r2SCAN+U run on AlBa3Fe2O9 in P-3m1, no. 164 finished: m(Fe) = 3.54 μB
r2SCAN run on Sc3Mg3CuGe2 in P-62m finished: free-carrier plasma energy without interband screening = 1.90 eV, minimum unscreened plasma energy over polarizations = 1.40 eV, lowest volume plasmon energy Ep = 14.55 eV, solar absorptance at zero transmittance = 45 %, light transmittance τv of a 10 nm layer = 20 %, hyperbolic window width = 0.27 eV
r2SCAN+rVV10 run on C18H19NO in P-1, no. 2 finished: electron DOS mass mde = 2.8 mₑ, effective conduction band density of states (300 K) = 1.2e+20 cm⁻³, energy separation between the two lowest conduction bands = 0.10 eV, effective mass of a hole (m*h) = 16 mₑ, hole density-of-states effective mass = 8.7 mₑ, valence band effective density of states Nv at 300 K = 6.4e+20 cm⁻³
r2SCAN+U run on zircon-type O4TmV, temperature: 300 finished: maximum directional κL at 300 K from the r2SCAN+U phonon Boltzmann transport equation = 8.38 W/m-K, κl,avg (300 K, isotopically pure, BTE, r²SCAN+U) = 7.43 W/m-K, relative weight of four-phonon processes in the scattering of heat-conducting phonons at 300 K (r2SCAN+U Boltzmann transport) = 6.5 %, r2SCAN+U BTE phonon MFP at 50% thermal conductivity accumulation at 300 K = 30.0 nm, BTE-calculated LTC along the a axis at 300 K using r2SCAN+U = 6.95 W/m-K, lattice thermal conductivity along the b axis at 300 K (BTE, r2SCAN+U) = 6.95 W/m-K
LAK run on Ir3Ge7-type Mo3Sb7 finished: unit-cell parameter a = 9.766 Å [expt.: a = 9.569 Å (cubic Ir3Ge7-type, 300 K, powder X-ray diffraction)]
PET-OMat-S+D3(BJ) (machine-learned potential) run on BrCl2I3Sc2 in P1, no. 1 finished: lowest zone-centre optic mode frequency (negative when imaginary) = 45.55 cm-1
optB88-vdW run on rock-salt MgS finished: c33 = 146 GPa, c44 = 56.6 GPa, c66 = 56.6 GPa
HSE06 run on RuC4O4 in Ibam finished: computed direct band gap = 3.14 eV, bandgap calculated with spin–orbit coupling (SOC) = 3.11 eV
MACE-MPA-0 (machine-learned potential) run on Co11Hf9 in I4/m, no. 87 finished: ΔHf = -0.4 eV per atom
r2SCAN+rVV10 run on amorphous hafnium zirconium aluminum oxynitride (Zr/(Hf+Zr+Al) = 0.32, Al/(Hf+Zr+Al) = 0.12, N/(N+O) = 0.11) (remark: a learned potential made the glass) finished: mass density = 7.61 g/cm³
r2SCAN run on Ba3Ga2InSr3 in P-62m, no. 189 finished: d ln μ/d ln V of the magnetic moment μ = 0.94
HSE06 run on YBeSiO4(OH) in P21/c finished: computed electronic band gap = 6.8 eV